First-principles data

ZrNbC$_{2}$ (R$\bar{3}$m), neutral Nb$_{\mathrm{Zr}}$ center, 28 atoms per supercell, pure elements as reference
functional: DFT-PBEsol
defect formation energy: 0.76 eV

ordered Rb$_{0.5}$Li$_{0.5}$F (C2/c)
functional: the RPA on the volume (on PBEsol's orbitals)
V$_{RPA}$: 15.62 Å³/atom
experiment: volume = 15.92 Å³/atom (diffraction)

chalcopyrite MgSiP$_{2}$ (I$\bar{4}$2d)
functional: DFT-HSE06
calculated VBM–CBM gap: 1.99 eV
experiment: band gap = 2.03 eV (chalcopyrite)

In2AlP3 (Imm2)
functional: DFT (LDA)
calculated E$_{g}$^dir: 1.170 eV

(SO2)(SCl3)(SO3Cl) (P1)
functional: rev-vdW-DF2
enthalpy of formation: -0.78 eV/atom

Bi$_{2}$O$_{2}$S (I4/mmm), (101) face, 7.3 Å slab
functional: r2SCAN+D3(BJ)
E$_{vac}$ − E$_{VBM}$: 5.05 eV

TiVCN (P3m1)
functional: WC
enthalpy of formation: -1.18 eV/atom

hcp Ag (P6$_{3}$/mmc), +1% isotropic strain within the (0001) plane
functional: EAM (force field)
lowest optical-branch frequency at the BZ center (negative for an imaginary mode): 80.25 cm^-1